trigonal Ag3MgY2 (space group P-3m1) was studied in r2SCAN meta-GGA, where its average Bader volume per Y atom equals 16.5 Å^3, its average Bader volume per Mg atom equals 7.7 Å^3 and its average Bader volume per Ag atom equals 30.7 Å^3. Within HSE06 hybrid DFT, trigonal TaW3Si2C6 (space group P3m1) is found to have a theoretical band gap E_g of 0.00 eV. orthorhombic AgYBaSe2S (space group Cmcm) was studied in r2SCAN+rVV10, where its one-dimensional r.m.s. amplitude of vibration of silver atoms at 0 K equals 0.045 Å, its one-dimensional r.m.s. amplitude of vibration of barium atoms at 0 K equals 0.040 Å, its one-dimensional r.m.s. amplitude of vibration of yttrium atoms at 0 K equals 0.040 Å, its one-dimensional r.m.s. amplitude of vibration of selenium atoms at 0 K equals 0.043 Å and its one-dimensional r.m.s. amplitude of vibration of sulfur atoms at 0 K equals 0.051 Å. rhombohedral ordered Mg0.5Cd0.5S (space group R3m) was studied in DFT-LDA, where its theoretical band gap E_g equals 1.96 eV. wurtzite ZnO (space group P6_3mc) was studied in r2SCAN meta-GGA, where its Raman shift Δν̃ of the most intense peak equals 92 1/cm, its Raman peak area percent (strongest line) equals 76, its Raman efficiency (strongest line) equals 40 ×10⁻⁹ per cm per sr, its sum of the scattering efficiencies of all Raman lines equals 53 ×10⁻⁹ per cm per sr and its isotropic average of the electronic dielectric tensor equals 4.37. Experiment gives it an electronic permittivity of 3.73 (wurtzite, 300 K, square of refractive index). orthorhombic AuYSe2 (space group Pmn2_1) was studied in r2SCAN+rVV10 and r2SCAN, where its maximum squared thickness-shear coupling factor equals 18.0 %, its highest e_31,f under substrate clamping equals 1.26 C m⁻² and its highest piezoelectric harvester figure of merit equals 7.9 GPa. Within r2SCAN meta-GGA, the (100) surface plane of orthorhombic PtScGe (space group Pnma) is found to have a surface energy of 1.51 J/m². Within r2SCAN+U, monoclinic BaMnPO4F2 (space group P2_1/c) is found to have a bulk/shear modulus ratio of 2.96, a longitudinal wave velocity of 4.90 km/s, a transverse speed of sound of 2.37 km/s, an average speed of sound of 2.66 km/s, a characteristic Debye temperature Θ of 335 K and a minimum lattice thermal conductivity of 0.96 W/m·K. Within r2SCAN+rVV10, triclinic C16H10Cl4O6Zn (space group P-1) is found to have an oxygen 2p occupation number per atom of 4.6, a mean energy of the filled oxygen 2p states measured from the valence band edge of -5.06 eV, a chlorine 3p occupation number per atom of 5.0 and a mean energy of the filled chlorine 3p states measured from the valence band edge of -3.38 eV. Within r2SCAN+U, monoclinic CoHoB5O10 (space group P2_1/c) is found to have a θ_CW without 4f moments of 4.6 K. tetragonal PuAg2LaO2Te2 (space group P4mm) was studied in HSE06 hybrid DFT, where its theoretical band gap E_g equals 2.19 eV. β-BaP2O6 (at 600 K) was studied in r2SCAN meta-GGA, where its cutoff frequency for 50% of the phonon heat transport in 100 nm grains equals 100 1/cm and its cutoff frequency for 90% of the phonon heat transport in 100 nm grains equals 875 1/cm. UGeS (space group P4/nmm) was studied in r2SCAN meta-GGA, where its bulk resistivity times mean free path along the axis where the product is largest equals 512 ×10⁻¹⁶ Ω m². alpha-AuSe (space group C2/m) was studied in HSE06 with spin–orbit coupling, where its undoped Seebeck coefficient at 300 K equals -17 uV/K, its undoped Seebeck coefficient at 600 K equals -23 uV/K and its undoped Seebeck coefficient at 900 K equals -25 uV/K. non-crystalline boron-carbon-hydrogen (8 at.% B, 86 at.% C and 6 at.% H, mass density 3.199 g cm⁻³) was studied in r2SCAN+rVV10 (remark: a learned potential made the glass; the glass is under strong stress), where its harmonic phonon specific heat at 100 K equals 0.0508 J/(g K), its harmonic phonon specific heat at 150 K equals 0.153 J/(g K), its harmonic phonon specific heat at 200 K equals 0.298 J/(g K), its harmonic phonon specific heat at 250 K equals 0.468 J/(g K), its harmonic phonon specific heat at 300 K equals 0.645 J/(g K) and its harmonic phonon specific heat at 400 K equals 0.974 J/(g K). Hole transport in orthorhombic YOF (space group Pnma) was studied in r2SCAN with spin–orbit coupling, where its Seebeck coefficient (1e+18 cm⁻³ doping, 900 K) equals 874 uV/K, its Seebeck coefficient (1e+19 cm⁻³ doping, 900 K) equals 676 uV/K, its Seebeck coefficient (1e+20 cm⁻³ doping, 900 K) equals 478 uV/K and its Seebeck coefficient (1e+21 cm⁻³ doping, 900 K) equals 280 uV/K. FePt3 (space group P4/mmm) was studied in OFR2, where its total magnetic moment per atom equals 0.00 Bohr magnetons per atom. Measurements on FePt3 (disordered fcc, Fm-3m) find a saturation moment per atom of 1 μB (disordered by cold working, low temperature). Within r2SCAN meta-GGA, trigonal AlCaSi2 (space group P-3m1) is found to have a colour parameter L* of 71, an a* of -1, a CIELAB yellow-blue coordinate b* of -4 and a chroma (C*_ab) of 4. Within PET-MAD-S 1.6 (machine-learned potential), Nb substituting for Ti (site 2 of 2) in Ti4GaC2As (space group P-6m2) (1 in 16) is found to have a ΔE_sub of 0.34 eV. monoclinic ZnNaKH4 (space group P2_1/m) was studied in r2SCAN meta-GGA, where its m_h* (∥ b) equals 1.3 mₑ, its hole effective mass at 5° from the a axis equals 2.0 mₑ and its effective mass of holes at 5° to the ab-plane normal equals 29 mₑ. The 119Sn Mössbauer spectrum of Sr3Mn2Sn7 (space group Cmmm) was studied in r2SCAN meta-GGA, where its site-averaged isomer shift δ_IS (CaSnO3 or SnO2 reference) equals 2.24 mm/s. Within r2SCAN with spin–orbit coupling, electrons in SrZnF4 (space group I41/a) is found to have a Seebeck coefficient (1e+18 cm⁻³ doping, 600 K) of -509 uV/K, a Seebeck coefficient (1e+19 cm⁻³ doping, 600 K) of -313 uV/K and a Seebeck coefficient (1e+20 cm⁻³ doping, 600 K) of -136 uV/K. Within r2SCAN meta-GGA, CaGa4Al2 (space group Cmcm) is found to have a theoretical band gap E_g of 0.00 eV. triclinic WSb2O6 (space group P-1) was studied in r2SCAN with spin–orbit coupling, where its ratio of electrical conductivity to relaxation time along the highest-conductivity axis at 900 K without doping equals 0.00027 ×10¹⁸ per Ω m s, its undoped electrical conductivity normalised by relaxation time τ (second principal axis, 900 K) equals 0.00015 ×10¹⁸ per Ω m s and its σ_3/τ (undoped, 900 K) equals 5.4e-05 ×10¹⁸ per Ω m s. The (011) surface of Rb2S5 (space group P212121) (ending in Rb (out of Rb2S2) over half a plane of S, RbS2 (out of Rb2S2) and S, from the bulk band edges) was studied in r2SCAN+rVV10, where its E_vac − E_CBM equals 1.69 eV. F on Se's site in β-GeSe2 (space group P21/c) (site 4e at 0.23 0.12 0.9) was studied in r2SCAN+rVV10 with HSE06 band edges, where its trap level E_t − E_v (−1/0) equals 1.34 eV and its trap depth E_c − E_t (−1/0) equals 1.09 eV. Within HSE06 hybrid DFT, monoclinic La4N2S (space group C2/m) is found to have a theoretical band gap E_g of 0.00 eV. orthorhombic Y2BaO4 (space group Pnma) was studied in r2SCAN meta-GGA, where its thermal pressure slope ∂P_th/∂T along a at 300 K equals 3.5 MPa/K, its compressive thermal stress along b per unit temperature rise in a fixed cell at 300 K equals 3.7 MPa/K and its thermal pressure coefficient along the c axis at 300 K equals 3.3 MPa/K. Within PET-OMAD-S (machine-learned potential), MgSe (space group Pmmn) is found to have a compression modulus of 31 GPa. When MgSe (Fm-3m) is measured, the bulk modulus is 62.8 GPa (powder, energy-dispersive X-ray diffraction under pressure). triclinic WBa2PN5 (space group P-1) was studied in r2SCAN meta-GGA, where its total magnetic moment per atom equals 0.00 Bohr magnetons per atom. Within r2SCAN meta-GGA, LiZn2BS4 (space group I-42m) is found to have a total magnetic moment per atom of 0.00 Bohr magnetons per atom. trigonal PtBiTe (space group P3m1) was studied in r2SCAN+rVV10, where its V/N equals 25.8 Å³/atom.